First-principles data

formula	space group	system	experiment	method	remark	result
MgScZrN₃	C2/m, monoclinic	-	-	HSE06	-	calculated minimum direct band gap 2.24 eV; calculated band gap with SOC 1.56 eV
monoclinic magnesium wolframate	-	-	-	Boltzmann equation in r2SCAN	-	relative coherence contribution to the lattice thermal conductivity at 300 K (BTE, r2SCAN) 5.00 %; lattice thermal conductivity anisotropy ratio κ_max/κ_min at 300 K (BTE, r2SCAN) 1.94; lowest directional κ_L at 300 K (r2SCAN, phonon BTE) 5.29 W/mK; average phonon broadening relative to mode frequency at 300 K from the BTE with the r2SCAN functional 1.60 %; mean phonon thermal conductivity at 300 K calculated with the r2SCAN functional 7.5 W/mK
Ca2AgZn3Al4	P-4m2	-	-	r²SCAN	-	average volume of calcium atoms by Bader partitioning 14.6 Å^3; average volume of silver atoms by Bader partitioning 27.1 Å^3; average volume of zinc atoms by Bader partitioning 25.6 Å^3; average volume of aluminum atoms by Bader partitioning 15.6 Å^3
CuPS₃	C2/m, monoclinic	-	CuPS3 (P42/mnm): band gap = 2.2 eV (298 K, UV-vis diffuse reflectance)	HSE06	-	calculated minimum direct band gap 2.12 eV; calculated band gap with SOC 1.69 eV
CoTe₂ (cobalt ditelluride)	C2/m, monoclinic	(100) slab, d_slab = 9.6 Å	-	LDA	-	electronic density of states near the Fermi level (within about 0.2 eV) 0.645 states/eV per atom
Ta₂V₄W₅	P-1, triclinic	-	-	r²SCAN	-	Ta 5d PDOS per atom integrated over occupied states 4.1; centroid of the occupied Ta 5d PDOS (E_F = 0) -2.06 eV; V 3d PDOS per atom integrated over occupied states 3.9; centroid of the occupied V 3d PDOS (E_F = 0) -1.43 eV; W 5d PDOS per atom integrated over occupied states 5.0; centroid of the occupied W 5d PDOS (E_F = 0) -2.44 eV
Ti₅NiSb₃	P6₃/mcm, hexagonal	dilute Si impurity	-	r²SCAN	it replaces Ni; with a chemical potential of -0.71 eV for the replaced atom	heat of solution ΔH_sol from the pure element -1.83 eV
ScRuSi	Pnma	-	-	r²SCAN	-	ε″ (interband, 3 eV) 15; ε″ (interband, 5 eV) 10
Ru₃Ni₂Cu	P4mm, tetragonal	-	-	GGA-PBEsol	-	formation enthalpy 0.19 eV atom⁻¹
Cu3Ga3Te4Se2	C2	Cu vacancy, site 4c at 0.04 0 0.29	-	DD-RSH-CAM	-	(0/-) CTL above the VBM 0.03 eV; (0/-) CTL below the CBM 1.64 eV
SrZnIn	C2/m, monoclinic	-	-	r²SCAN	-	average volume per atom 26.6 Å3/atom
ThP₂O₇ (thorium diphosphate)	P-1, triclinic	-	-	HSE06	-	calculated minimum direct band gap 7.42 eV; calculated band gap with SOC 7.35 eV
C₄H₄Br₂O₂	Pbca, orthorhombic	-	-	r2SCAN+rVV10 shifted to the HSE06 gap	-	refractive index extrapolated to infinite wavelength 1.73; ε_inf 2.99; 589 nm refractive index 1.76; long-wavelength birefringence 0.143; Δn at 589 nm 0.154; V_d 35
Sn₃W(PO₄)₆	R3, rhombohedral	-	-	r²SCAN	-	pressure coefficient of the band gap dE_g/dP -1.9 meV/GPa; calculated band gap volume deformation potential 0.11 eV; calculated direct-gap volume deformation potential a_V -0.29 eV; hydrostatic bulk modulus 57.8 GPa
BaSrPd4Si4	P4/mmm	(102) surface	-	r²SCAN	-	work function Φ 3.20 eV
LiSr2CuP2	P-6m2	-	-	r²SCAN	-	NN Cu–P separation 2.44 angstrom; NN Li–P separation 2.44 angstrom; NN Sr–P separation 3.20 angstrom